Calculated properties

Measurements on unstrained Cd0.5Zn0.5Se (alloy, F-43m) find a band gap of 2.1 eV (experimental value quoted from Adachi's 2009 compilation). HSE03 gives ordered Cd0.5Zn0.5Se (space group P3m1, no. 156) (same cell size and shape as MgZnSe2) a calculated bandgap energy of 1.74 eV.

Experimentally, PbF2 (CaF2 type, Fm-3m) at ambient pressure has a band gap of 5.0 eV (approximate). GW (G0W0@PBEsol) predicts that PbF2 (space group Fm-3m) (at 15 GPa) has a calculated bandgap energy of 6.28 eV.

DFT (r2SCAN) predicts that ScZrF7 (space group P21212, no. 18) has a calculated bandgap energy of 6.29 eV.

rev-vdW-DF2 predicts that Ta2NbC3 (space group Immm) has a calculated bandgap energy of 0.00 eV.

DFT (r2SCAN) predicts that RuOs2B2 (space group I4/mmm, no. 139) has a calculated bandgap energy of 0.00 eV.

GW (G0W0@r²SCAN) gives RbK2Au3As2 (space group R-3m, no. 166) (start: r²SCAN) a calculated bandgap energy of 1.67 eV.

vdW-DF-C09 gives In4GaSb2As3 (space group R3m, no. 160) a calculated bandgap energy of 0.00 eV.

DFT (r2SCAN) predicts that TaIr2Zn (space group I4/mmm, no. 139) has a calculated bandgap energy of 0.00 eV.

DFT-LDA gives rorisite (CaFCl) (space group P4/nmm) (at 4 GPa) a calculated bandgap energy of 5.59 eV.

hybrid DFT (HSE06) predicts that Li3Al2Nb3O12 (space group R3) has a calculated bandgap energy of 4.23 eV.

hybrid DFT (HSE06) predicts that NaLi2AlF6 (space group I41/acd, no. 142) has a calculated bandgap energy of 9.90 eV.

PBE0 gives RbF3 (space group I4/mcm, no. 140) a calculated bandgap energy of 5.54 eV.

Experiment gives ZnAl2Se4 (I-4) a band gap of 3.68 eV (single crystal, 10 K, direct, from A exciton series limit, E||c, excitonic reflection spectra). PBE0@PBE predicts that zinc aluminum selenide (space group I-4, no. 82) has a calculated bandgap energy of 3.93 eV.

DFT (r2SCAN) predicts that Rb7Pd6PtF21 (space group R-3) has a calculated bandgap energy of 1.26 eV.

hybrid DFT (HSE06) predicts that YAgB4S8 (space group C2, no. 5) has a calculated bandgap energy of 2.90 eV.

hybrid DFT (HSE06) predicts that layered α-lithium aluminium oxide has a calculated bandgap energy of 8.43 eV.